Calculated properties

trigonal Al2 Ba1 Ga2 Mg1 (No. 164) was studied in DFT-r2SCAN, where its cell volume per atom equals 23 Å³/atom.
cubic hafnium(IV) nitride (No. 220) was studied in DFT-HSE06, where its cell volume per atom equals 15 Å³/atom.
SrMgNi(PO4)2 (P-1) was studied in r²SCAN+U, where its cell volume per atom equals 12 Å³/atom.
Within r²SCAN+rVV10, C12H9BrClN3O4 (P-1) is found to have a cell volume per atom of 11 Å³/atom.
tetragonal Co9 Ni1 Ta2 (No. 123) was studied in DFT-r2SCAN, where its cell volume per atom equals 12 Å³/atom.
hexagonal Cd1 Pb1 Yb1 (No. 189) was studied in DFT-r2SCAN, where its cell volume per atom equals 27 Å³/atom.
Ge3Si2C (P3m1) (-3% uniaxial strain along [0001]) was studied in GFN1-xTB (tight binding), where its cell volume per atom equals 19 Å³/atom.
Within DFT (LDA), NiAs-type ScTe (P63/mmc) is found to have a cell volume per atom of 24 Å³/atom.
Within DFT-PBEsol, Ga6O (R-3m) is found to have a cell volume per atom of 20 Å³/atom.
Within DFT-PBEsol, Hf3Zr5Al4 (Cm) is found to have a cell volume per atom of 20 Å³/atom.
La2SeSF2 (P4mm) was studied in DFT-r2SCAN, where its cell volume per atom equals 20 Å³/atom.
Within r²SCAN+D4, cubic barium titanium oxide (No. 221) is found to have a cell volume per atom of 13 Å³/atom. When BaTiO3 (Pm-3m) is measured, the volume is 12.89 Å³/atom (diffraction).
Within DFT-r2SCAN, orthorhombic In1 O6 Pt3 (No. 65) is found to have a cell volume per atom of 12 Å³/atom.
Within r²SCAN+D3(BJ), Mo6Al7 (R-3m) (+2% uniaxial strain along [0001]) is found to have a cell volume per atom of 15 Å³/atom.
monoclinic Bi3 Fe1 O7 (No. 4) was studied in r²SCAN+U+rVV10, where its cell volume per atom equals 14 Å³/atom.
triclinic Hf4 O16 Sb1 Zr3 (No. 1) was studied in DFT-r2SCAN, where its cell volume per atom equals 12 Å³/atom.